- tetragonal SrLa2Te2F4 in I4/mmm: HISS (remark: without LO-TO splitting) maximum zone-center phonon frequency (no LO-TO splitting) 366 1/cm
- cubic LiYPtSi in F-43m: AM05 formation enthalpy -0.84 eV atom⁻¹
- Li2SnSe3 in Cc, electrons: r2SCAN with spin–orbit coupling Seebeck coefficient at 900 K and a carrier concentration of 1e+18 cm⁻³ -592 uV/K, Seebeck coefficient at 900 K and a carrier concentration of 1e+19 cm⁻³ -397 uV/K, Seebeck coefficient at 900 K and a carrier concentration of 1e+20 cm⁻³ -225 uV/K, Seebeck coefficient at 900 K and a carrier concentration of 1e+21 cm⁻³ -101 uV/K
- cubic Li3Hg in Fm-3m: r²SCAN Li–Hg nearest-neighbor distance 2.82 Å, dNN(Li–Li) 2.82 Å
- Ta2Cr2AlC3 in P63/mmc, -0.5% biaxial strain in the (0001) plane: MGGAC DOS within ~0.4 eV of EF 0.216 states/eV per atom, spin polarization near EF -5.55 %, largest local magnetic moment (spin contribution) 1.867 μ_B
- tetragonal Li2TlGaTe4 in I-4, +1% uniaxial strain along [001]: r²SCAN calculated smallest direct gap 1.366 eV
- amorphous Zr72Ti18N10: r²SCAN (remark: a learned potential made the glass; some cells are partly ordered; this method failed its lab check) κ_total at 300 K 4.73 W m-1 K-1, ke (T = 300 K) 4.17 W m-1 K-1, lattice thermal conductivity κL at 300 K 0.55 W m-1 K-1
- tetragonal La5InTe8 in I-4: r2SCAN+rVV10 electron density-of-states effective mass 0.65 m₀, electron effective density of states (Nc) at 300 K 1.3e+19 cm^-3, splitting between the lowest and second-lowest conduction bands 0.10 eV, hole effective mass mh* 0.74 m₀, valence band DOS mass 1.2 m₀, effective valence band density of states (300 K) 3.4e+19 cm^-3
- orthorhombic MnFe6Co5 in Cmmm: r²SCAN Fe–Co nearest-neighbor distance 2.43 Å, Mn–Fe nearest-neighbor distance 2.49 Å
- orthorhombic CdGeN2 in Pna21, point defect Pr_Cd: HSE06 (remark: 4f levels left out) (+1/0) thermodynamic transition level above the valence band edge 2.25 eV, (+1/0) thermodynamic transition level below the conduction band edge 0.02 eV
- amorphous Ag21Sb7S72: r2SCAN+rVV10 (remark: a learned potential made the glass; this method failed its lab check; its conductivities tend to be low) thermal conductivity at 100 K from Allen-Feldman theory 0.173 W m-1 K-1, thermal conductivity at 150 K from Allen-Feldman theory 0.189 W m-1 K-1, thermal conductivity at 200 K from Allen-Feldman theory 0.196 W m-1 K-1, thermal conductivity at 250 K from Allen-Feldman theory 0.200 W m-1 K-1, thermal conductivity at 400 K from Allen-Feldman theory 0.205 W m-1 K-1, thermal conductivity at 500 K from Allen-Feldman theory 0.206 W m-1 K-1
- trigonal WMo2Se2S4 in P3m1: HSE06 with spin–orbit coupling intrinsic Seebeck coefficient at 600 K with DOS scattering -470 uV/K, intrinsic Seebeck coefficient at 900 K with DOS scattering -372 uV/K
- Sr3GeO in Pnma, holes: r2SCAN with spin–orbit coupling (remark: The undoped crystal's own electrons and holes change the coefficient by 10 μV/K or more up to 10¹⁸ per cm³ at 600 K and up to 10¹⁹ at 900 K, and the second set's often at heavier doping and lower temperature too. Those values hang on the gap, and on giving electrons and holes the same relaxation time. r2SCAN usually makes a gap too narrow. HSE06 gives these bands a gap of 0.70 eV) Seebeck coefficient at 300 K and a carrier concentration of 1e+18 cm⁻³ 389 uV/K, Seebeck coefficient at 300 K and a carrier concentration of 1e+19 cm⁻³ 209 uV/K, Seebeck coefficient at 300 K and a carrier concentration of 1e+20 cm⁻³ 91 uV/K
- monoclinic Ti8TaBi2 in C2/m: r²SCAN volume 18.6 Å^3/atom
- monoclinic Cs2US2Cl4 in C2/m: r2SCAN+rVV10 Vzz(Cs) 1.14 ×10²¹ V/m², EFG asymmetry parameter η at the Cs site 0.62, Cs quadrupolar coupling constant CQ (absolute value) 0.094 MHz, maximum cesium nuclear quadrupole resonance (NQR) frequency 0.019 MHz, Vzz(U) -4.34 ×10²¹ V/m², EFG asymmetry parameter η at the U site 0.61
- tetragonal SrLaAgZn in P4mm: r²SCAN ħω_p 3.28 eV, Fermi-surface rms average of vF 3.99 ×10⁵ m/s, figure of merit ρ0λ 19.4 ×10⁻¹⁶ Ω m², lowest free-carrier plasma energy 1.83 eV, maximum plasma frequency 3.81 eV, figure of merit ρλ along the optimal transport axis 14.4 ×10⁻¹⁶ Ω m²
- Ir2AgB2 in I4/mmm: r²SCAN ħω_p 4.98 eV, Fermi-surface rms average of vF 6.91 ×10⁵ m/s, figure of merit ρ0λ 14.6 ×10⁻¹⁶ Ω m², lowest free-carrier plasma energy 1.61 eV, maximum plasma frequency 5.99 eV, figure of merit ρλ along the optimal transport axis 10.1 ×10⁻¹⁶ Ω m²
- γ-SnF2 in P41212: r²SCAN max. EO coefficient rij 0.82 pm/V, maximum n³r 4.80 pm/V, largest n³r divided by the dielectric constant along the field 0.38 pm/V
- rhombohedral Ba3Bi2O8 in R-3m, conduction-band electrons: HSE06 with spin–orbit coupling Seebeck coefficient at 600 K and a carrier concentration of 1e+18 cm⁻³ -464 uV/K, Seebeck coefficient at 600 K and a carrier concentration of 1e+19 cm⁻³ -270 uV/K, Seebeck coefficient at 600 K and a carrier concentration of 1e+20 cm⁻³ -106 uV/K
- monoclinic Tl2Hg3Te4 in C2/c, on the r2SCAN+rVV10 structure: DD-r2SCANH with spin-orbit coupling calculated minimum direct energy gap 1.16 eV; vs expt.: optical gap 0.9 eV (at an unstated temperature)
- monoclinic Sc2O3, at 600 K: r²SCAN upper cut-off frequency enclosing 50% of the integrated spectral thermal conductivity κ(ω) 102 1/cm, upper cut-off frequency enclosing 90% of the integrated spectral thermal conductivity κ(ω) 375 1/cm
- orthorhombic Sr3Cu6P5 in Pmmn: r²SCAN electronic density of states at the Fermi level N(EF) 0.33 per eV per atom
- Sr7Ge6 in Pnma: r²SCAN Fermi-level DOS projected onto Sr 4d orbitals (per eV per Sr atom) 0.29, Fermi-level DOS projected onto Ge 4s orbitals (per eV per Ge atom) 0.006, Fermi-level DOS projected onto Ge 4p orbitals (per eV per Ge atom) 0.44
- tetragonal BeGeSb2 in I-42d: r2SCAN+rVV10 and r2SCAN (remark: signs depend on the cell's orientation) piezoelectric stress constant (e14) -0.05 C m⁻², piezoelectric stress constant (e36) -0.06 C m⁻²